Compound & Symmetry & Theory & Remark & Result & lab value \\
\hline
CsCoUS3 & Cmcm, #63 & HSE & - & calculated least direct gap 1.81 eV & - \\
LiCr2TiO6 & P1, #1 & HSE & - & calculated least direct gap 2.07 eV & - \\
Y3GeO7 & C222_1, #20 & HSE & - & calculated least direct gap 1.64 eV & - \\
SmSeCl & Pmmn, #59 & HSE & 4f levels left out & calculated least direct gap 3.22 eV & - \\
SiH2 & P2_1/m, #11 & HSE & - & calculated least direct gap 4.51 eV; calculated band gap with spin-orbit coupling 4.40 eV & - \\
U2TaS6 & P2_1/c, #14 & HSE & - & calculated least direct gap 0.74 eV & - \\
DyAl3Cl12 & P3112 & HSE & 4f levels left out & calculated least direct gap 5.70 eV & - \\
La2TmInO6 & P2_1/c, #14 & HSE & 4f levels left out & calculated least direct gap 5.97 eV & - \\
Cd2MnSbO6 & C2/m, #12 & HSE & - & calculated least direct gap 3.02 eV; calculated band gap with spin-orbit coupling 2.99 eV & - \\
BaWF7 & P21/c & HSE & - & calculated least direct gap 2.21 eV & - \\
K3NbBr2Cl6 & C2/m, #12 & HSE & - & calculated least direct gap 1.89 eV; calculated band gap with spin-orbit coupling 1.74 eV; calculated least direct gap with spin-orbit coupling 1.74 eV & - \\
BiPd2O4 & P-1, #2 & HSE & - & calculated least direct gap 0.53 eV; calculated band gap with spin-orbit coupling 0.51 eV; calculated least direct gap with spin-orbit coupling 0.52 eV & - \\
manganese selenide (MnSe) & P4/nmm, #129 & HSE & - & calculated least direct gap 3.01 eV & MnSe (F-43m): band gap 3.4 eV (film) \\
CsInSn2F8 & P-1 & HSE & - & calculated least direct gap 4.46 eV; calculated band gap with spin-orbit coupling 4.41 eV; calculated least direct gap with spin-orbit coupling 4.45 eV & - \\
BiFe2SbO6 & R3, #146 & r2SCAN+U & - & calculated least direct gap 2.53 eV & - \\
Na7H5O & Cmcm, #63 & HSE & - & calculated least direct gap 3.82 eV; calculated band gap with spin-orbit coupling 3.82 eV & - \\
CsNa2CuO2 & I4/mmm & HSE & - & calculated least direct gap 3.83 eV; calculated band gap with spin-orbit coupling 3.50 eV & - \\
PuTaO4 & P2/c, #13 & HSE & - & calculated least direct gap 3.14 eV & - \\
ZnB9N & R-3m & HSE & - & calculated least direct gap 2.11 eV; calculated band gap with spin-orbit coupling 1.28 eV & - \\
RbSCN & Pnma & HSE & - & calculated least direct gap 5.25 eV; calculated band gap with spin-orbit coupling 5.19 eV & - \\
CaSi(PO4)2 & P-3, #147 & HSE & - & calculated least direct gap 8.30 eV; calculated band gap with spin-orbit coupling 7.89 eV & - \\
KIrO3 & Pn-3, #201 & HSE & - & calculated least direct gap 1.01 eV & - \\
LaZn3P3 & P6_3/mmc, #194 & HSE & - & calculated least direct gap 1.76 eV; calculated band gap with spin-orbit coupling 0.63 eV & band gap 0.4 eV (hexagonal ScAl3C3-type, powder, UV-Vis diffuse reflectance) \\
PbGe2O6 & P4_2/mnm, #136 & HSE & - & calculated least direct gap 1.86 eV & - \\
BaCuAs & P2_13, #198 & HSE & - & calculated least direct gap 1.70 eV; calculated band gap with spin-orbit coupling 1.37 eV & - \\
HgZrS2 & R-3m & HSE & - & calculated least direct gap 0.46 eV & - \\
KLiO2 & Pmmn, #59 & HSE & - & calculated least direct gap 4.50 eV & - \\
PdSc2NpO8 & Cmmm, #65 & HSE & - & calculated least direct gap 2.34 eV & - \\
Hf2Rh2SbAs & Pm, #6 & HSE & - & calculated least direct gap 1.34 eV; calculated band gap with spin-orbit coupling 1.33 eV; calculated least direct gap with spin-orbit coupling 1.33 eV & - \\
Rb2KCeF6 & P2_1/c, #14 & HSE & - & calculated least direct gap 3.90 eV & - \\
Al(OH)2Br·2H2O & C2/c, #15 & HSE & - & calculated least direct gap 6.30 eV; calculated band gap with spin-orbit coupling 6.18 eV; calculated least direct gap with spin-orbit coupling 6.18 eV & - \\
KUBr6 & R-3, #148 & HSE & - & calculated least direct gap 2.85 eV; calculated band gap with spin-orbit coupling 2.63 eV & - \\